r2SCAN shifted to the HSE06 gap gives RbSn [#142] a theoretical onset energy in excess of the band gap Eg of 0.25 eV, an optical absorption edge at 10 μm⁻¹ (direct transitions only) of 1.76 eV, an absorption coefficient at 589 nm from direct transitions of 38 per μm and a η_max of an ideal 0.5 μm thick solar cell (direct transitions only) of 27.3 %.
r2SCAN with HSE06 band edges predicts that Li vacancy in LiBeP [P4/nmm] has a transition level ε(0/-) measured from the VBM of 0.03 eV and a transition level ε(0/-) measured down from the CBM of 1.74 eV.
r2SCAN+U predicts that CaF6Mn2 [#136] has an average vibrational frequency of the calcium atoms of 238 cm⁻¹, an average vibrational frequency of the manganese atoms of 199 cm⁻¹ and an average vibrational frequency of the fluorine atoms of 255 cm⁻¹.
r2SCAN with HSE06 band edges predicts that vanadium substituting for Sn in Cu2S4SnZn [#82] has a transition level ε(+/0) measured from the VBM of 0.45 eV, a transition level ε(+/0) measured down from the CBM of 0.86 eV, a transition level ε(0/-) measured from the VBM of 0.81 eV and a transition level ε(0/-) measured down from the CBM of 0.50 eV.
HSE06 hybrid DFT predicts that KOH·4H2O [#14] has a theoretical band gap of 6.7 eV.
r2SCAN meta-GGA predicts that Y2Pd9Pt [P4/mmm] has a N(EF) of 0.70 per eV per atom.
HSE06 hybrid DFT gives Ag4SSeSi2Te6Zn2 [#1] a theoretical band gap of 0.8 eV.
r2SCAN meta-GGA predicts that AsMg4Pd3 [#166] has an average Bader volume of Mg of 5.7 Å3, an average Bader volume of Pd of 26.4 Å3 and an average Bader volume of As of 30.3 Å3.
r2SCAN meta-GGA gives InLi6N3 [#62] a theoretical density of 3.42 g/cc, an energy relative to the most stable decomposition products of 6 meV/atom and a cohesive energy Ec of 3.06 eV atom⁻¹.
HSE06 + spin-orbit coupling gives electron carriers in LaNbO4 [#13] a thermopower at 300 K for a doping level of 1e+18 cm⁻³ of -621 μV K⁻¹, a thermopower at 300 K for a doping level of 1e+19 cm⁻³ of -423 μV K⁻¹, a thermopower at 300 K for a doping level of 1e+20 cm⁻³ of -232 μV K⁻¹ and a thermopower at 300 K for a doping level of 1e+21 cm⁻³ of -77 μV K⁻¹.
r2SCAN+rVV10 shifted to the HSE06 gap predicts that La3MgAlTe7 [P63] has a theoretical onset energy in excess of the band gap Eg of 0.35 eV, an optical absorption edge at 10 μm⁻¹ (direct transitions only) of 2.64 eV, an absorption coefficient at 589 nm from direct transitions of 0.00 per μm and a η_max of an ideal 0.5 μm thick solar cell (direct transitions only) of 12.3 %.
r2SCAN meta-GGA gives AgCuSnY [#216] (on the lattice of YAgCuPb) an electronic density of states near the Fermi level (within about 0.2 eV) of 0.329 states/eV per atom.
r2SCAN meta-GGA gives CdOs2Sc2Zr [#123] a modulus of rigidity of 67 GPa and an elastic modulus (E) of 170 GPa.
DFT (PBEsol) predicts that a film with its surfaces parallel to the (11-20) planes of Mg3Pd (about 12 Å thick) (remark: doubtful) has an electronic density of states near the Fermi level (within about 0.2 eV) of 0.528 states/eV per atom.
r2SCAN meta-GGA predicts that O8TaTlV2 [#62] has a theoretical band gap of 3.1 eV.
r2SCAN meta-GGA gives AcLaNi2Sb2 [#164] a maximum ρλ over the transport axes of 92.5 ×10⁻¹⁶ Ω m².
r2SCAN meta-GGA gives PdPtIn2 [P4/mmm] an imaginary part of the interband dielectric function at 0.5 eV of 35, an imaginary part of the interband dielectric function at 0.75 eV of 10, an imaginary part of the interband dielectric function at 1 eV of 4.8, an imaginary part of the interband dielectric function at 1.25 eV of 3.5, an imaginary part of the interband dielectric function at 1.5 eV of 4.4 and an imaginary part of the interband dielectric function at 2 eV of 9.6.
r2SCAN meta-GGA gives Al6Ru [#63] a Vzz at the Ru nucleus of 2.55 ×10²¹ V/m², a ruthenium electric field gradient (EFG) asymmetry parameter of 0.01, a Ru quadrupolar coupling constant CQ (absolute value) of 28.4 MHz and a highest ν_NQR(Ru) of 8.52 MHz.
r2SCAN+rVV10 with HSE06 band edges gives Sm substituting for Ga (SmGa) in Al2GaSb3 [#9] (in the growth that favours it most) a ΔHf (EF = E_VBM + Eg/2) of 2.59 eV.
r2SCAN+rVV10 predicts that BMgNaO3 [#15] has an atomic volume of 10 Å3/atom. When it is measured, the volume is 10.02 Å³/atom (295 K, diffraction).
r2SCAN+U predicts that BiFeO6Sb [#147] (at 300 K) has a lattice thermal conductivity κL in the a direction of 6.1 W m-1 K-1, a κL along b of 6.1 W m-1 K-1 and a lattice thermal conductivity along [001] of 4.9 W m-1 K-1.
r2SCAN with HSE06 band edges predicts that O substituting for P (OP) in Al2GaP3 [#9] (site 4a at 0.38 0.25 0.63, in the growth that favours it most) has a defect formation energy ΔHD,q (q = +1, EF = EV) of 1.08 eV and a defect formation energy ΔHD,q (q = -1, EF = EV) of 4.49 eV.
r2SCAN meta-GGA gives BaRhGe3 [I4mm] a Re(ε) at 633 nm of -5.0 and an absorptive part ε2 of the complex permittivity for 633 nm light of 11.
r2SCAN+rVV10 predicts that Cl3NaZn [#15] has an energy above the ground-state hull of 32 meV/atom, a cohesive energy Ec of 3.04 eV atom⁻¹ and a theoretical density of 2.59 g/cc.
HSE06 hybrid DFT gives AsGaInP [#25] a theoretical density of 4.991 g/cc, a nearest-neighbor distance averaged over all atoms of 2.458 Å, a lattice parameter a of 4.063 Å, a b lattice parameter of 4.088 Å, a lattice parameter c of 5.818 Å and a mean distance between the indium site and the 4 closest atoms of 2.572 Å.
r2SCAN meta-GGA predicts that Au2CoZn8 [#71] has a heat of formation of -0.1 eV atom⁻¹.
r2SCAN meta-GGA gives BaMgSr4 [#123] a Mg quadrupolar coupling constant CQ (absolute value) of 0.960 MHz and a highest ν_NQR(Mg) of 0.288 MHz.
r2SCAN with HSE06 band edges predicts that Cl substituting for S (ClS) in CuFSSr [#129] (in the growth that favours it most) has a ΔHf (EF = E_VBM + Eg/2) of 1.88 eV.
r2SCAN+U predicts that Cs2Fe2O9PV [#12] has a max. atomic moment of 3.95 Bohr magnetons, a saturation magnetization of 0.00 T and a magnetic energy difference ΔE = E_other − EFM (lowest-energy other order) of -29 meV per magnetic atom.
r2SCAN meta-GGA gives NaCdPO4 [Pnma] (at 600 K) a phonon frequency below which 50% of the heat is carried for a grain size of 100 nm of 60 cm⁻¹ and a phonon frequency below which 90% of the heat is carried for a grain size of 100 nm of 223 cm⁻¹.
r2SCAN+rVV10 gives Rb2MnSe2 [Ibam] a modulus of rigidity of 8.6 GPa, an elastic modulus (E) of 23.1 GPa, a Poisson's ratio of 0.34, a theoretical density of 3.96 g/cc, a bulk modulus of 24.3 GPa and a universal anisotropy index A^U of 1.9.
HSE06 hybrid DFT gives the (100) surface plane of F6GeSn [#225] (F termination above SnGeF4, from the bulk band edges) a surface ionization potential of 8.5 eV.